DFT results

At the r2SCAN meta-GGA level, KSc2F7 (potassium scandium fluoride) [Cmmm] shows an electron polaron coupling constant α of 9.52 and an average LO phonon energy of 54 meV.

At the DFT (PBEsol) level, RhMn [Pm-3m] shows a magnetization M of 2.02 μB/atom.

At the DFT (PBEsol) level, Cu2NiSiO4 [P2/m] (+0.8% uniaxial strain along [001]) shows a lowest ω_opt(Γ) (< 0 if imaginary) of 85.50 cm^-1.

At the HSE06 hybrid DFT level, ordered In0.5Ga0.5As [P3m1] shows a calculated minimum direct energy gap of 0.502 eV. Experimentally, In0.5Ga0.5As (alloy, F-43m) has a band gap of 0.72 eV (polycrystal, 300 K, direct, n = 5e16 to 2.5e18 cm-3, photoconductivity).

According to r2SCAN meta-GGA, BaAl2Si2 [I4/mmm] has a ħω_p of 2.9 eV, a Fermi-surface rms of the electron group velocity of 0.64 ×10⁶ m/s, a sum of the spin-up and spin-down DOS at the Fermi energy of 0.19 per eV per atom, a λ of 0.25, a transport electron-phonon coupling constant of 0.27 and a λtr-weighted median phonon energy of 16 meV.

At the HSE06 hybrid DFT level, Ge1 O2 [Fddd] shows a mean atomic volume of 14.1 A^3/atom. As measured, Ge1 O2 (P42/mnm) has a volume of 9.26 Å³/atom (diffraction).

At the PET-MAD-S 1.6 (machine-learned potential) level, Au4 Ba2 Cd2 Li1 Zn1 [C222] shows an isotropic shear modulus μ (Hill approximation) of 15.04 GPa, an E_Hill of 41.29 GPa, a VRH Poisson's ratio of 0.373, a vL (polycrystal) of 2.845 km/s, a vt (polycrystal) of 1.281 km/s and an elastic-constant Debye temperature TD of 147.8 K.

According to r2SCAN meta-GGA, Sc7Ag2Te2 (scandium silver telluride) [Imm2] has a per-atom electron population of the occupied Te(5p) states of 4.6 and a normalized first moment of the occupied Te 5p projected density of states about EF of -4.46 eV.

At the r2SCAN meta-GGA level, intermetallic LaCo2Al9 [P6/mmm] shows an elastic stiffness C11 of 168 GPa, an elastic stiffness C12 of 80.6 GPa, an elastic stiffness C13 of 54.4 GPa, an elastic stiffness C33 of 186 GPa and an elastic stiffness C44 of 76.9 GPa.

According to r²SCAN+rVV10 with HSE06 band edges, Nb2Se (001) [C2/m]/SiO2 (100) [P41212] (remark: this method failed a lab check: a barrier's change between two metals on one substrate) has a Schottky barrier to the conduction band of 2.71 eV and a Schottky barrier to the valence band of 4.84 eV.

At the r²SCAN+U level, Ba4Fe3MoO12 [P4/mmm] shows a Vzz at the Ba nucleus of -2.54 ×10²¹ V/m², a quadrupole asymmetry parameter for barium of 0.41, a Ba quadrupolar coupling constant CQ (absolute value) of 14.5 MHz, a highest NQR transition frequency for Ba of 7.44 MHz, a Vzz at the Mo nucleus of -4.92 ×10²¹ V/m² and a quadrupole asymmetry parameter for molybdenum of 0.00.

According to r2SCAN meta-GGA, intermetallic TiVMoGa [F-43m] has an elastic stiffness C11 of 215 GPa, an elastic stiffness C12 of 135 GPa and an elastic stiffness C44 of 93.7 GPa.

According to r2SCAN meta-GGA, TiNbSbO6 [P-1] has a ΔE(VB1–VB2) of 0.36 eV.

According to r2SCAN meta-GGA, intermetallic Ni4Zn5Ga [C2/m] has a R at λ = 450 nm of 42 %, a R at λ = 550 nm of 56 %, a R at λ = 633 nm of 64 % and a R at λ = 650 nm of 65 %.

At the HSE06 hybrid DFT level, Br on the Se site (Br_Se) (site 2 of 2) in Ag2 Hg1 Se3 Si1 Te1 [Cm] (1 in 12) shows an energy of substitution of 0.34 eV.

At the r²SCAN+rVV10 level, GeSbTe glass (atomic ratio Ge:Sb:Te = 12:48:40) (remark: a learned potential made the glass) shows a mass density of 5.89 g/cc.